According to HSE06 hybrid DFT, K2O4PTl [#44] ((001)-plane biaxial strain: +1.5%, cell clamped out of plane) has a calculated energy gap of 5.0 eV.
At the GW (G0W0 from r2SCAN) level, Hg2MgTe3 [#9] shows a calculated energy gap of 1.2 eV.
According to HSE06 hybrid DFT, D022 niobium trialuminide (-0.8% isotropic strain within the (110) plane) has a calculated energy gap of 0.0 eV. Measurements on unstrained NbAl3 (tI8 (Al3Ti type), I4/mmm) find a band gap of 0 eV (a metal, no gap).
At the r2SCAN meta-GGA level, CaHf2O6Pb [#44] (+1% isotropic strain within the (100) plane) shows a calculated energy gap of 3.8 eV.
At the GW (G0W0 from PBEsol) level, HfRu2In [Fm-3m] shows a calculated energy gap of 0.0 eV.
At the r2SCAN+rVV10 level, Cs2HgS8Sn3 [#19] shows a calculated energy gap of 2.0 eV. In the lab, Cs2HgS8Sn3 (P212121) shows a band gap of 2.72 eV (orthorhombic).
According to MN12-SX, HgSe2Zn [#8] has a calculated energy gap of 0.8 eV.
At the HSE06 hybrid DFT level, CGe [#12] shows a calculated energy gap of 0.7 eV.
According to HSE06 hybrid DFT, Ga10InN11 [#44] has a calculated energy gap of 2.4 eV.
At the GW (G0W0 from r2SCAN) level, CoCuO7P2 [#1] shows a calculated energy gap of 2.3 eV.
At the r2SCAN meta-GGA level, SrAg2 [P6/mmm] shows a calculated energy gap of 0.0 eV.
According to rSCAN, ZrNiP [P-6m2] has a calculated energy gap of 0.0 eV.
At the mBJ level, O6PbSnTi2 [#38] shows a calculated energy gap of 1.9 eV.
According to HSE12, Ti2AlRh [P4/mmm] has a calculated energy gap of 0.0 eV.
According to HSEsol, a (0 0 1) slab of CaGe6Mn4 [#121] (d_slab = 4.4 Å) has a calculated energy gap of 0.0 eV.
At the HSE06 hybrid DFT level, trilithium phosphate [#215] shows a calculated energy gap of 7.5 eV. In experiments on Li3PO4 (Pnma), the optical gap is 8.16 eV (single crystal, 293 K, optical absorption edge at K = 100 cm-1).